Simulation summary

r²SCAN+rVV10 predicts that amorphous SiC:H (33 at.% Si, 61 at.% C and 6 at.% H, density 2.788 g/cm³) (remark: a learned potential made the glass) has a phonon entropy at 300 K of 1.009 k_B per atom and a zero-point energy (ZPE) of 128 meV atom⁻¹.
r²SCAN predicts that NbCuGa2 (P4/mmm) has a S_vib at 50 K of 9.6 J/(mol K), a S_vib at 100 K of 40.4 J/(mol K), a S_vib at 200 K of 94.4 J/(mol K), a S_vib at 298 K of 130.8 J/(mol K), a S_vib at 600 K of 198.4 J/(mol K) and a S_vib at 1000 K of 248.8 J/(mol K).
r²SCAN+rVV10 gives Co5RhTe12 (C2/m) a convex hull distance ΔE_hull of 42 meV atom⁻¹, a cohesive energy of 3.58 eV/atom, a DOS at EF of 0.45 per eV per atom, a bare linear specific-heat coefficient γb of 18.9 mJ/(mol K²), a density ρ of 7.63 g/cm³ and a SOC-corrected formation energy of -0.197 eV/atom.
r²SCAN gives Ir₆Ru₅Co (Immm) a convex hull distance ΔE_hull of 40 meV atom⁻¹, a cohesive energy of 6.59 eV/atom, a DOS at EF of 0.88 per eV per atom, a bare linear specific-heat coefficient γb of 24.8 mJ/(mol K²), a density ρ of 17.36 g/cm³ and a SOC-corrected formation energy of -0.012 eV/atom.
r²SCAN+U gives VSc₂CaO₆ (P1) a constant-volume heat capacity at 50 K of 17 J/(mol K), a constant-volume heat capacity at 100 K of 65 J/(mol K), a constant-volume heat capacity at 200 K of 149 J/(mol K), a constant-volume heat capacity at 298 K of 191 J/(mol K), a constant-volume heat capacity at 600 K of 232 J/(mol K) and a constant-volume heat capacity at 1000 K of 243 J/(mol K).
r²SCAN gives La6Sb4O12Se3 (Fd-3m) a constant-volume heat capacity at 50 K of 155 J/(mol K), a constant-volume heat capacity at 100 K of 300 J/(mol K), a constant-volume heat capacity at 200 K of 460 J/(mol K), a constant-volume heat capacity at 298 K of 532 J/(mol K), a constant-volume heat capacity at 600 K of 598 J/(mol K) and a constant-volume heat capacity at 1000 K of 612 J/(mol K).
r²SCAN predicts that In₃Sr₂ (Cmce) has a convex hull distance ΔE_hull of 83 meV atom⁻¹, a cohesive energy of 2.67 eV/atom, a DOS at EF of 0.50 per eV per atom, a bare linear specific-heat coefficient γb of 5.90 mJ/(mol K²) and a density ρ of 5.30 g/cm³.
r²SCAN predicts that ordered Ba₀.₂Sr₀.₈Zn (P4/mmm) has a convex hull distance ΔE_hull of 40 meV atom⁻¹, a cohesive energy of 1.82 eV/atom, a DOS at EF of 0.64 per eV per atom, a bare linear specific-heat coefficient γb of 3.00 mJ/(mol K²) and a density ρ of 4.48 g/cm³.
PBEsol+DMFT predicts that Nb6AlSn (Pm-3) has a γel of 35.416 mJ/(mol K²).
PBEsol+DMFT gives NiIr₂Ca₂ (100) (Immm) (4.3 Å film) a γel of 13.430 mJ/(mol K²).
PBEsol+DMFT gives the (110) surface of TmNiSb (F-43m) (6.6 Å film) a γel of 2.091 mJ/(mol K²).
r²SCAN gives Cu₂MgSi (Cmcm) a convex hull distance ΔE_hull of 110 meV atom⁻¹, a cohesive energy of 3.63 eV/atom, a DOS at EF of 0.36 per eV per atom, a bare linear specific-heat coefficient γb of 3.36 mJ/(mol K²) and a density ρ of 5.18 g/cm³.
r²SCAN predicts that Ca2WO5 (C2) has a S_vib at 50 K of 12.0 J/(mol K), a S_vib at 100 K of 41.6 J/(mol K), a S_vib at 200 K of 106.4 J/(mol K), a S_vib at 298 K of 161.6 J/(mol K), a S_vib at 600 K of 280.8 J/(mol K) and a S_vib at 1000 K of 378.4 J/(mol K).
r²SCAN+rVV10 predicts that La₃SeS₃ (R3̄) has a convex hull distance ΔE_hull of 76 meV atom⁻¹, a cohesive energy of 5.92 eV/atom, a DOS at EF of 0.43 per eV per atom, a bare linear specific-heat coefficient γb of 7.14 mJ/(mol K²) and a density ρ of 5.11 g/cm³.
r²SCAN predicts that InScLu (P6₃/mmc) has a convex hull distance ΔE_hull of 0.0 meV atom⁻¹, a cohesive energy of 4.03 eV/atom, a DOS at EF of 0.91 per eV per atom, a bare linear specific-heat coefficient γb of 6.42 mJ/(mol K²) and a density ρ of 7.58 g/cm³.
r²SCAN gives In₂Mg₃Y (C2/m) a convex hull distance ΔE_hull of 52 meV atom⁻¹, a cohesive energy of 2.63 eV/atom, a DOS at EF of 0.32 per eV per atom, a bare linear specific-heat coefficient γb of 4.56 mJ/(mol K²) and a density ρ of 4.51 g/cm³.
PBEsol+DMFT predicts that Ga₂Co₂Mn₂TiZr (P4̄m2) (2 + 2 superlattice) has a γel of 109.36 mJ/(mol K²).
r²SCAN predicts that Al₄GaZn₄ (I4/mmm) has a convex hull distance ΔE_hull of 59 meV atom⁻¹, a cohesive energy of 2.51 eV/atom, a DOS at EF of 0.36 per eV per atom, a bare linear specific-heat coefficient γb of 7.65 mJ/(mol K²) and a density ρ of 5.23 g/cm³.
r²SCAN predicts that Bi₂RuZr₆ (P6̄2m) has a convex hull distance ΔE_hull of 0.0 meV atom⁻¹, a cohesive energy of 5.45 eV/atom, a DOS at EF of 0.90 per eV per atom, a bare linear specific-heat coefficient γb of 19.17 mJ/(mol K²), a density ρ of 8.71 g/cm³ and a SOC-corrected formation energy of -0.426 eV/atom.
r²SCAN gives Rh₄Ni₂La₃ (P1̄) a convex hull distance ΔE_hull of 11 meV atom⁻¹, a cohesive energy of 5.37 eV/atom, a DOS at EF of 0.59 per eV per atom, a bare linear specific-heat coefficient γb of 12.42 mJ/(mol K²) and a density ρ of 9.79 g/cm³.
r²SCAN, harmonic, at constant volume gives BiScB₂O₆ (R3̄) a Cv (r2SCAN, harmonic, T = 298 K) of 163 J/(mol K).
r²SCAN predicts that Ca7Sn3N2 (Cmmm) has a convex hull distance ΔE_hull of 0.0 meV atom⁻¹, a cohesive energy of 3.78 eV/atom, a DOS at EF of 0.08 per eV per atom, a bare linear specific-heat coefficient γb of 2.2 mJ/(mol K²), a density ρ of 3.83 g/cm³ and a SOC-corrected formation energy of -0.953 eV/atom.
PBEsol+DMFT gives NiFeHf₆ (Fmmm) a γel of 22.008 mJ/(mol K²).
As measured, CoSi (P213) has a Sommerfeld coefficient of 1 mJ/(mol K²) (at a low temperature, from the heat capacity, on a single crystal). PBEsol+DMFT gives CsCl-type CoSi (+0.5% uniaxial strain along [001]) a γel of 6.604 mJ/(mol K²).